Task: estimate the r2SCAN result for MgZn2-type Mn₂Th.
Answer: local magnetic moment on Th 0.04 μ_B

Task: estimate the r²SCAN+rVV10 with HSE06 band edges result for the orthorhombic Ag₂O₃(010)/cubic CdSe(110) interface.
Answer: valence band offset ΔEv (positive if lower in CdSe) -1.03 eV and conduction band offset ΔEc (positive if lower in CdSe) -0.719 eV

Q: What does r2SCAN give for Ga₂La₆N (space group C2/m, #12)?
A: The number of electrons in occupied 5d states per La atom is 2.0, the centre of gravity of the occupied La 5d states with respect to the Fermi energy is -1.43 eV, the number of electrons in occupied 4f states per La atom is 0.2, the centre of gravity of the occupied La 4f states with respect to the Fermi energy is -1.29 eV, the number of electrons in occupied 4s states per Ga atom is 1.3 and the centre of gravity of the occupied Ga 4s states with respect to the Fermi energy is -5.73 eV.

Q: What does r2SCAN give for Pt₃FeO₈ (space group P6₃mc, #186) (absolute temperature 300 K)?
A: The median group velocity vg of the heat carriers in the direction of maximum thermal conductivity is 2.4 km s⁻¹ and the median relaxation time τ of the heat carriers in the direction of maximum thermal conductivity is 33 ps.

Q: What does r²SCAN with spin–orbit coupling give for conduction-band electrons in NbSr₂N₃ (space group C2/c, #15)?
A: The (S²σ/τ)_max at room temperature is 18 ×10¹⁰ W/(m K² s), the (S²σ/τ)_max at T = 600 K is 26 ×10¹⁰ W/(m K² s) and the (S²σ/τ)_max at T = 900 K is 32 ×10¹⁰ W/(m K² s).

Task: estimate the r²SCAN with spin–orbit coupling result for free holes in BeBaSiO₄ (space group Cm, #8).
Answer: (S²σ/τ)_max at room temperature 18 ×10¹⁰ W/(m K² s), (S²σ/τ)_max at T = 600 K 36 ×10¹⁰ W/(m K² s) and (S²σ/τ)_max at T = 900 K 45 ×10¹⁰ W/(m K² s)

Task: estimate the r²SCAN+rVV10 result for C₁₁H₁₁N₅O₄ (space group P1̄, #2).
Answer: single-crystal elastic constant C45 3.6 GPa, single-crystal elastic constant C46 3.1 GPa and single-crystal elastic constant C56 1.9 GPa

Q: What does r²SCAN+rVV10 give for La₃SiN (space group Pnma, #62)?
A: The Drude plasma energy ħΩ_p is 2.39 eV, the root mean square (RMS) electron velocity on the Fermi surface is 2.54 ×10⁵ m/s, the ρ0 × λ is 23.6 ×10⁻¹⁶ Ω m², the minimum plasma frequency is 2.16 eV, the ħω_p (max) is 2.70 eV and the resistivity × MFP along the best axis is 19.9 ×10⁻¹⁶ Ω m².

Task: estimate the dielectric-dependent PBE0 result for monolayer WSe₂ covered by Al₀.₇Mg₀.₃O₁.₃₅ (remark: a learned potential made the glass; this method failed its lab check).
Answer: computed band gap of the dielectric 6.956 eV

Q: What does r²SCAN with spin–orbit coupling give for NiCo (space group Pmmn, #59)?
A: The μ_orb of Co (spins ∥ c) is 0.074 μ_B, the μ_orb of Ni (spins ∥ c) is 0.044 μ_B, the orbital moment μL of Co for b-axis magnetisation is 0.074 μ_B and the orbital moment μL of Ni for b-axis magnetisation is 0.044 μ_B.

Q: What does r2SCAN give for MgNa₂Rb₃F₉ (space group P3̄m1, #164)?
A: The Mg quadrupolar coupling constant CQ (absolute value) is 0.638 MHz and the highest zero-field quadrupole resonance frequency of the Mg nuclei is 0.192 MHz.

Q: What does HSE06 give for AlGaCr₄ (space group P4/mmm, #123)?
A: The computed VBM–CBM gap is 0.00 eV.

Q: What does AM05 give for TiCuLa₃Se₇ (space group P6₃, #173) (remark: doubtful: it includes the strain energy of another functional's geometry)?
A: The enthalpy of formation is -1.58 eV/atom.

Q: What does r²SCAN+rVV10 give for gamma′-GaSe (space group R-3m)?
A: The ratio of bulk to shear moduli (K/G) is 1.59, the vl is 3.41 km s⁻¹, the shear-wave speed cs is 2.00 km s⁻¹, the average elastic wave velocity vm is 2.21 km s⁻¹, the Debye temperature is 226 K and the minimum lattice thermal conductivity is 0.49 W/(m K).
Measurements on GaSe (hexagonal, P63/mmc) find a Debye temperature of 190 K (at 0 K).

Task: estimate the rev-vdW-DF2 result for orthorhombic calcium bromide.
Answer: lattice parameter a 6.505 Å, b lattice parameter 6.909 Å and unit-cell edge length c 4.300 Å
Experimentally, it has a = 6.584, b = 6.871, c = 4.342 Å (diffraction, on the paper's own axes).

Task: estimate the r2SCAN result for NiMg₃Y₄ (space group P4/mmm, #123).
Answer: cell volume per atom 25.4 Å³ per atom

Q: What does HSE06 give for Nb on Hf's site in Ca2HfO4 (space group Pbam)?
A: The (1+/0) CTL above the VBM is 3.64 eV, the (1+/0) CTL below the CBM is 1.82 eV, the (0/1-) CTL above the VBM is 4.80 eV and the (0/1-) CTL below the CBM is 0.66 eV.

Task: estimate the r2SCAN result for CoAgSe₂ (space group R3̄m, #166).
Answer: E_above_hull 16 meV atom⁻¹, energy of cohesion 3.41 eV/atom and crystal density 6.72 g/cc

Q: What does r²SCAN+U give for TiMg₁₄CaO₁₆ (space group P4/mmm, #123)?
A: The net magnetic moment μ is 0.00 μ_B/atom.

Task: estimate the r²SCAN+rVV10 with HSE06 band edges result for HfSSe on CdI2 (remark: this method failed a lab check: barrier for holes).
Answer: valence band offset ΔEv (positive if lower in HfSSe) -0.481 eV

Task: estimate the HSE06 with spin–orbit coupling result for BiTeCl (space group P63mc).
Answer: undoped Seebeck coefficient at 600 K -314 uV/K and undoped Seebeck coefficient at 900 K -254 uV/K

Task: estimate the HSE06 result for PbZr2GeO8 (space group I-42m).
Answer: computed minimum vertical gap between the valence and conduction bands 2.77 eV and computed E_gap with SO coupling 2.65 eV

Task: estimate the r²SCAN shifted to the HSE06 gap result for Bi₂ErO₄I (space group P4/mmm, #123) (remark: 4f levels left out).
Answer: computed absorption onset energy minus bandgap 0.55 eV, direct absorption edge (α = 10 μm⁻¹) 3.60 eV, 589 nm absorption coefficient due to k-conserving transitions 0.00 per μm and ideal solar cell efficiency η (thickness L = 0.5 μm, direct absorption) 5.9 %

Task: estimate the r²SCAN+rVV10 result for magnesium thioaluminate (MgAl₂S₄) (space group R3̄m, #166) (absolute temperature 600 K).
Answer: phonon frequency below which 50% of the heat is carried 90 1/cm and phonon frequency below which 90% of the heat is carried 175 1/cm

Task: estimate the r²SCAN with HSE06 band edges result for the Mg_Cu defect in GaCu₂BS₄ (space group I4̄, #82) (crystallographic site 2c, frac. coords. [0, 0.5, 0.25]).
Answer: (1+/1-) CTL above the VBM 2.35 eV and (1+/1-) CTL below the CBM 0.73 eV

Task: estimate the r2SCAN result for Sc3Au4Ga2 (space group C2/m).
Answer: absorptive part of the interband relative permittivity at 0.5 eV 73, absorptive part of the interband relative permittivity at 0.75 eV 44, absorptive part of the interband relative permittivity at 1 eV 26, absorptive part of the interband relative permittivity at 1.25 eV 20, absorptive part of the interband relative permittivity at 1.5 eV 17 and absorptive part of the interband relative permittivity at 2 eV 14

Task: estimate the r2SCAN result for Al₄Cu₉La (space group I4/mcm, #140).
Answer: Drude plasma energy ħΩ_p 3.84 eV, root mean square (RMS) electron velocity on the Fermi surface 4.29 ×10⁵ m/s, ρ0 × λ 15.6 ×10⁻¹⁶ Ω m², minimum plasma frequency 3.48 eV, ħω_p (max) 4.48 eV and resistivity × MFP along the best axis 11.3 ×10⁻¹⁶ Ω m²

Task: estimate the r²SCAN+U+rVV10 result for V₃As₂O₉ (space group P4bm, #100) (absolute temperature 600 K).
Answer: v_median of heat carriers along the axis of smallest κ 1.8 km s⁻¹ and median lifetime of heat-carrying phonons along the direction of lowest thermal conductivity 2.6 ps

Q: What does r2SCAN give for GaZr₂ (space group I4/mcm, #140)?
A: The Drude plasma energy ħΩ_p is 4.03 eV, the root mean square (RMS) electron velocity on the Fermi surface is 3.88 ×10⁵ m/s, the ρ0 × λ is 12.6 ×10⁻¹⁶ Ω m², the minimum plasma frequency is 3.54 eV, the ħω_p (max) is 4.86 eV and the resistivity × MFP along the best axis is 9.56 ×10⁻¹⁶ Ω m².

Task: estimate the r²SCAN with spin–orbit coupling result for holes in Tl2ZrS3 (space group P21/m) (remark: The undoped crystal's own electrons and holes change the coefficient by 10 μV/K or more up to 10¹⁸ per cm³ at 900 K, and the second set's often at heavier doping and lower temperature too. Those values hang on the gap, and on giving electrons and holes the same relaxation time. r2SCAN usually makes a gap too narrow. HSE06 gives these bands a gap of 1.31 eV).
Answer: (S²σ/τ)_max at room temperature 4.4 ×10¹⁰ W/(m K² s), (S²σ/τ)_max at T = 600 K 11 ×10¹⁰ W/(m K² s) and (S²σ/τ)_max at T = 900 K 17 ×10¹⁰ W/(m K² s)

Task: estimate the HSE06 with spin–orbit coupling result for Ti₂SrBaN₄ (space group P4mm, #99).
Answer: S (undoped, τ ∝ 1/DOS, 900 K) -1021 uV/K

Q: What does PBEsol give for Al₂CaTe₄ (space group I422, #97)?
A: The directionally averaged hole effective mass (harmonic mean) is 0.275 m_e, the G_VRH is 16.32 GPa, the Young's modulus E in the Hill approximation is 41.61 GPa, the elastic modulus C11 is 38.67 GPa and the elastic modulus C12 is 26.61 GPa.